Calculated properties

Within r2SCAN and r2SCAN+rVV10, BaC2S2O6F6 in C2/c is found to have a static dielectric constant of 4.3.

Al2MnO6Ti in #146 was studied in r2SCAN+U and HSE06, where its largest shear thickness coupling k2 equals 3.7 %, its largest clamped film e31f equals 1.17 C/m² and its largest harvesting figure equals 10.2 GPa.

Within rev-vdW-DF2, Se2Si in #205 is found to have a density of states within about 0.4 eV of the Fermi level of 0.447 states/eV per atom and an energy relative to the P21/c structure of 384.0 meV/atom.

Au2In4La in #62 was studied in DFT (r2SCAN), where its interband ε2 (0.5 eV) equals 74, its interband ε2 (0.75 eV) equals 50, its interband ε2 (1 eV) equals 43, its interband ε2 (1.25 eV) equals 37, its interband ε2 (1.5 eV) equals 35 and its interband ε2 (2 eV) equals 29.

Within HSEsol, Hg3AsS4Br in P63mc is found to have a theoretical least direct gap of 2.61 eV.

Sc3Zn2Ga in P-3m1 was studied in DFT (r2SCAN), where its interband ε2 (0.5 eV) equals 7.7, its interband ε2 (0.75 eV) equals 3.0, its interband ε2 (1 eV) equals 6.8, its interband ε2 (1.25 eV) equals 16, its interband ε2 (1.5 eV) equals 25 and its interband ε2 (2 eV) equals 23.

Within r2SCAN+U, CoFeCrO4 in Imma is found to have an electrons per atom (filled shells, O 2p) of 5.1 and a band centre from the valence band top (filled shells, O 2p) of -3.88 eV.

LiTl2RuCl6 in P-3m1 was studied in hybrid DFT (HSE06), where its sizes of the largest moments within atomic spheres (Ru) equals 0.75 μB.

B6RuSc2 in #55 was studied in DFT (r2SCAN), where its states at the Fermi level equals 0.10 per eV per atom.

Within r2SCAN+rVV10, AuSbTe in #15 is found to have a highest phonon frequency of 174 cm-1, a mean phonon frequency of 103 cm-1, a Debye temperature of the mean phonon frequency of 198 K, a widest phonon gap of 11 cm-1, a zero point energy of 19.2 meV/atom and an isochoric specific heat at 298 K of 0.164 J/(g K).

Mo4Ti5 in #164 (ε_biax = -2.4% in the (10-10) plane) was studied in r2SCAN+SOC, where its density of states within about 0.2 eV of the Fermi level equals 1.079 states/eV per atom.

Within G0W0 with spin-orbit coupling, In7Li3P8 in #119 is found to have a theoretical band gap of 1.44 eV.

Ga2La3Pt4 in #12 was studied in DFT (r2SCAN), where its states at the Fermi level per eV per atom of its element (La 5d) equals 0.78, its states at the Fermi level per eV per atom of its element (La 4f) equals 0.084, its states at the Fermi level per eV per atom of its element (Pt 5d) equals 0.20, its states at the Fermi level per eV per atom of its element (Ga 4s) equals 0.060 and its states at the Fermi level per eV per atom of its element (Ga 4p) equals 0.49.

Within r2SCAN+rVV10, SSnTe7Zr3 in #156 is found to have a lowest optical phonon at the zone centre (negative if imaginary) of 13.92 cm⁻¹.

1T-S2Zr in #164 was studied in r2SCAN+rVV10, where its rms displacement along one axis at 298 K (Zr) equals 0.104 Å and its rms displacement along one axis at 298 K (S) equals 0.098 Å.

AlBiCsH in #156 was studied in DFT (PBEsol), where its lowest optical phonon at the zone centre (negative if imaginary) equals 57.93 cm⁻¹.

open-framework Si (Si24) was studied in r2SCAN + spin-orbit coupling (remark: The undoped crystal's own electrons and holes change the coefficient by 10 μV/K or more up to 10¹⁹ per cm³ at 900 K, and the second set's often at heavier doping and lower temperature too. Those values hang on the gap, and on giving electrons and holes the same relaxation time. r2SCAN usually makes a gap too narrow. HSE06 gives these bands a gap of 1.03 eV), where its undoped carriers of each sign (600 K) equals 6.2e+16 per cm³ and its undoped carriers of each sign (900 K) equals 1.1e+18 per cm³.

CuK2NbSe4 in #70 was studied in DFT (r2SCAN), where its formation energy equals -1.11 eV per atom.

Mg2Pd in #140 was studied in DFT (r2SCAN), where its formation energy equals -0.53 eV per atom.

Within hybrid DFT (HSE06), the (010) surface of Li3TiF6 in C2/c (ending in 3 Li over Li6F12, from the bulk band edges) is found to have a surface ionization energy of 5.19 eV.

a (311)-oriented OsPtSc2 surface in #225 was studied in r2SCAN+rVV10, where its work function equals 3.57 eV.

BaPdSi3 in #107 was studied in r2SCAN, from the optical spectrum, where its plasma energy of the free electrons equals 5.02 eV.

Within r2SCAN+rVV10, As4Cd2SiSn in #82 (300 K) is found to have a median free path (heat carriers) of 210 nm, a median speed (heat carriers) of 2.1 km/s and a median lifetime (heat carriers) of 78 ps.

AgTi in #221 (in the TiCo lattice) was studied in DFT (PBEsol), where its density of states within about 0.2 eV of the Fermi level equals 1.404 states/eV per atom, its mean Fermi velocity equals 3.141 10⁵ m/s, its elastic constant C11 equals 335.2 GPa, its elastic constant C12 equals 418.6 GPa and its elastic constant C44 equals 127.5 GPa.

Within DFT (PBEsol), Na3Ca2NbO6 in Fddd is found to have a density of 3.72 g/cm³ and an energy above competing phases of -14 meV/atom.

Within DFT (r2SCAN), RhSi3Y2 in #69 is found to have an interband ε2 (0.5 eV) of 45, an interband ε2 (0.75 eV) of 28, an interband ε2 (1 eV) of 21, an interband ε2 (1.25 eV) of 18, an interband ε2 (1.5 eV) of 20 and an interband ε2 (2 eV) of 17.

Within AM05, O2Si in #182 is found to have a volume of 16.2 Å³ per atom. Experiment gives O2Si (P3221) a volume of 12.54 Å³/atom (diffraction).

Cu2GaLa in #166 was studied in DFT (r2SCAN), where its reflectance (450 nm) equals 46 %, its reflectance (550 nm) equals 51 %, its reflectance (633 nm) equals 60 % and its reflectance (650 nm) equals 61 %.

Within DFT (r2SCAN), BCaMgNi3 in #191 is found to have a width of hyperbolic range of 0.00 eV and a mean interband ε2 from 800 to 2500 nm of 33.

Al2In2S5Te in #144 was studied in hybrid DFT (HSE06), where its volume equals 25.7 Å³ per atom.

Within DFT (PBEsol), Ga4N6ScY in #156 (in the YGa4AlN6 lattice) is found to have a lowest optical phonon at the zone centre (negative if imaginary) of -27.45 cm⁻¹, a mean electronic relative permittivity of 6.434, a long-wavelength refractive index (mean over directions) of 2.537 and a birefringence (extraordinary less ordinary index) of -0.065.

Within hybrid DFT (HSE06), Cs8Mg4CrO4(SeO4)7·24H2O in #1 is found to have a theoretical band gap with spin-orbit coupling of 4.84 eV.